ZnCaOS in P63mc, #186 was studied in DFT (r2SCAN), where its formation energy per atom equals -2.1 eV per atom. Within DFT (r2SCAN), SrTaAsO6 in P312 is found to have a formation energy per atom of -2.5 eV per atom. dysprosium tin fluoride (DySnF7) in P21, #4 was studied in DFT (r2SCAN), where its formation energy per atom equals -3.5 eV per atom. Within DFT (r2SCAN), cesium beryllium fluoride (CsBe2F5) in P4132, #213 is found to have a formation energy per atom of -3.4 eV per atom. Ti4PdCu intermetallic in I422, #97 was studied in AM05 (remark: doubtful: it includes the strain energy of another functional's geometry), where its formation energy per atom equals -0.2 eV per atom. Tl3OCl in P63/mmc, #194 was studied in r2SCAN+rVV10, where its formation energy per atom equals -0.9 eV per atom. cesium mercury uranium bromide (Cs2Hg2UBr6) in C2/m, #12 was studied in r2SCAN+rVV10, where its formation energy per atom equals -1.4 eV per atom. scandium yttrium aluminum nitride (Sc4YAl3N8) in R3m, #160 was studied in N12, where its formation energy per atom equals -1.4 eV per atom. Sr21In8Pb7 intermetallic in Fm-3m, #225 was studied in DFT (r2SCAN), where its formation energy per atom equals -0.7 eV per atom. Ti6ON5 in C2/m, #12 was studied in DFT (r2SCAN), where its formation energy per atom equals -2.1 eV per atom. Sr2MgGa2As4 in C2/m was studied in DFT-PBEsol, where its formation energy per atom equals -0.7 eV per atom. Within r2SCAN+rVV10, HgUO4 in Cmmm is found to have a formation energy per atom of -2.3 eV per atom. Within BEEF-vdW, AlB2-type ZrB2 is found to have a formation energy per atom of -1.0 eV per atom. Experimentally, ZrB2 (P6/mmm) has a formation enthalpy of -326.6 kJ/mol (hexagonal, 298 K). Within DFT (r2SCAN), LuNi intermetallic in Pnma, #62 is found to have a formation energy per atom of -0.5 eV per atom. When it is measured, the formation enthalpy is -94.59 kJ/mol, or -0.4902 eV/atom (powder, high-temperature direct synthesis calorimetry). SrIrIn2 in Cmcm was studied in r2SCAN+rVV10, where its formation energy per atom equals -0.5 eV per atom. scandium nickel phosphide (ScNi2P2) in P4/nmm, #129 was studied in DFT (r2SCAN), where its formation energy per atom equals -0.9 eV per atom.